r2SCAN+U+rVV10 gives CeFe2Cl8 [C2/m] an atomic volume of 27.1 A^3/atom.
HSE06 predicts that cubic ordered BeSe₀.₂₅S₀.₇₅ [P-43m] has an atomic volume of 14.9 A^3/atom.
r2SCAN predicts that trigonal BaGeO₆W [P-31c] has an atomic volume of 14.6 A^3/atom.
r2SCAN predicts that hexagonal CuMg₃Rh₂Y₃ [P-62m] has an atomic volume of 20.7 A^3/atom.
r2SCAN predicts that cubic AlCr₂S₄ [Fd-3m] has an atomic volume of 18.1 A^3/atom.
r2SCAN+rVV10 predicts that triclinic S₅TaY₂ [P-1] has an atomic volume of 20.6 A^3/atom.
r2SCAN predicts that orthorhombic AuCa₂Ga [Amm2] has an atomic volume of 25.7 A^3/atom.
HSE06+D3 predicts that monoclinic GeSSe [P2₁/c] (periodic 2/2 multilayer) has an atomic volume of 27.5 A^3/atom.
PBEsol gives rhombohedral AlCNb₂ [R-3m] an atomic volume of 14.6 A^3/atom.
rev-vdW-DF2 gives AlBN2 [Pm] (+1.2% biaxial strain in the (100) plane) an atomic volume of 9.7 A^3/atom.
SevenNet-l3i5 (machine-learned potential) predicts that MgAg2Sn [P4/mmm] has an atomic volume of 20.3 A^3/atom.
PET-OMAD-S (machine-learned potential) predicts that CdHg3S4 [Fmm2] has an atomic volume of 25.2 A^3/atom.
HSE06 predicts that tetragonal Ag₂BInSe₄ [I-4] has an atomic volume of 23.6 A^3/atom.
r2SCAN+rVV10 gives orthorhombic CoGaSb₂ [Cmcm] an atomic volume of 21.0 A^3/atom.
r2SCAN+U gives Cu4Mn3FeIn8O20 [Pm] an atomic volume of 12.7 A^3/atom.
r2SCAN gives tetragonal Ge₂NY₄ [I4/mmm] an atomic volume of 22.8 A^3/atom.
r2SCAN gives monoclinic ordered Ba₀.₃Sr₀.₆Ca₀.₁ [P2₁/m] an atomic volume of 57.9 A^3/atom.
r2SCAN+U predicts that CoCrV4O12 [P1] has an atomic volume of 13.1 A^3/atom.
PET-MAD-S 1.6+D3(BJ) (machine-learned potential) gives orthorhombic CO₂ [Pnma] (at a pressure of 3 GPa) an atomic volume of 11.8 A^3/atom. Measurements on CO2 (Pa-3) at ambient pressure find a volume of 14.82 Å³/atom (150 K, diffraction).
r2SCAN+D3(BJ)-ATM gives tetragonal Cs₅CuO₂Te [P4/mmm] an atomic volume of 37.2 A^3/atom.
r2SCAN gives NaCoSi [P4/nmm] an atomic volume of 17.0 A^3/atom.
MACE-MPA-0 (machine-learned potential) gives orthorhombic Co₅MnTl₆ [Cmmm] (ε_biax = +2% in the (001) plane) an atomic volume of 17.5 A^3/atom.
r2SCAN predicts that Ti3Nb3Au2 [R32] has an atomic volume of 17.1 A^3/atom.
optB88-vdW gives Sc2PN [P4/mmm] (at 3 GPa) an atomic volume of 14.9 A^3/atom.